crystal, symmetry, system, measured, method, remark, result
GaO4Sb, No. 109, T/K = 300, -, r²SCAN, -, frequency ω at which the normalized cumulative κL reaches 50% 95 cm^-1; frequency ω at which the normalized cumulative κL reaches 90% 216 cm^-1
ZnMnO2F2, Cmmm, -, -, r²SCAN, -, density of states within about 0.2 eV of the Fermi energy 0.421 states/eV per atom; spin polarization P close to the Fermi level 92.53 %; maximum local spin moment 2.886 μ_B
SrZn4Si3, P4/mmm, -, -, r²SCAN, -, minimum Si–Si interatomic distance 2.39 Å; closest Zn–Si contact distance 2.52 Å; closest Sr–Si contact distance 3.29 Å
HfRhPdGa, I-4m2, -, -, r²SCAN, -, Pd-site Vzz -1.61 ×10²¹ V/m²; η of the EFG at Pd 0.00; Pd NQCC (absolute value) 25.7 MHz; highest zero-field quadrupole resonance frequency of the Pd nuclei 7.71 MHz; Ga-site Vzz 1.27 ×10²¹ V/m²; η of the EFG at Ga 0.00
Fe5Co3Pd2, C2/m, -, -, GGA-PBEsol, -, average volume per atom 11.9 Å^3/atom
defect chalcopyrite CdIn2Te4, -, -, -, r2SCAN and r2SCAN+rVV10, signs depend on the cell's orientation, ionic contribution to the Pockels coefficient r41 -0.79 pm/V; ionic contribution to the Pockels coefficient r63 -0.48 pm/V; ionic contribution to the Pockels coefficient r51 0.32 pm/V; ionic contribution to the Pockels coefficient r13 0.15 pm/V
O3PtRa, No. 186, -, -, r²SCAN, -, Ra-site Vzz 23.0 ×10²¹ V/m²; η of the EFG at Ra 0.00; O-site Vzz -13.4 ×10²¹ V/m²; η of the EFG at O 0.28; O NQCC (absolute value) 8.31 MHz; highest zero-field quadrupole resonance frequency of the O nuclei 2.45 MHz
C6H9N5Pd, No. 2, at 8 GPa, "C6H9N5Pd (P-1) at ambient pressure: volume = 10.02 Å³/atom (150 K, diffraction)", r2SCAN+D3(BJ), -, average volume per atom 7.7 Å^3/atom
CdS3SeZn3, No. 156, "neutral Zn vacancy defect (next to 4 S), pure-element reservoirs, 32-atom supercell", -, MACE-MPA-0 (machine-learned potential), -, E_f 3.14 eV
PtTa, No. 123, -, -, r²SCAN, -, modulus of rigidity 129 GPa; modulus of elasticity 333 GPa; Poisson's ratio 0.29; mass density 19.4 g/cm^3; bulk modulus 267 GPa; universal elastic anisotropy index 1.3
F6NNbO, No. 146, -, -, r2SCAN+rVV10, -, E_form -2.46 eV per atom
AsGa, No. 136, negative charge carriers (e⁻), -, r2SCAN with spin–orbit coupling, "The undoped crystal's own electrons and holes change the coefficient by 10 μV/K or more up to 10¹⁸ per cm³ at 900 K, and the second set's often at heavier doping and lower temperature too. Those values hang on the gap, and on giving electrons and holes the same relaxation time. r2SCAN usually makes a gap too narrow. HSE06 gives these bands a gap of 1.24 eV", largest ratio of power factor to scattering time at room temperature 11 ×10¹⁰ W/(m K² s); largest ratio of power factor to scattering time at 600 K 39 ×10¹⁰ W/(m K² s); largest ratio of power factor to scattering time at 900 K 78 ×10¹⁰ W/(m K² s)
C16H12CoN2O4, Cc, -, -, r2SCAN+rVV10, -, mean atoms-in-molecules (AIM) basin volume for N 12.8 Å3; mean atoms-in-molecules (AIM) basin volume for H 6.2 Å3; mean atoms-in-molecules (AIM) basin volume for Co 10.7 Å3; mean atoms-in-molecules (AIM) basin volume for C 10.3 Å3; mean atoms-in-molecules (AIM) basin volume for O 16.8 Å3
In4N3P, No. 6, -, -, PET-MAD-S 1.6+D3(BJ) (machine-learned potential), -, lowest optical-branch frequency at the BZ center (negative for an imaginary mode) 69.16 cm^-1
BiWSbO6, C2, -, -, r²SCAN, -, "lattice thermal conductivity along the most conductive direction at room temperature (BTE, r2SCAN) 3.69 W/(m K)"
BeCd2S4Zn, No. 160, -2.4% [11-20] uniaxial strain, -, GGA-PBEsol, -, lowest optical-branch frequency at the BZ center (negative for an imaginary mode) 32.13 cm^-1; average high-frequency dielectric constant 6.132; mean long-wavelength refractive index 2.476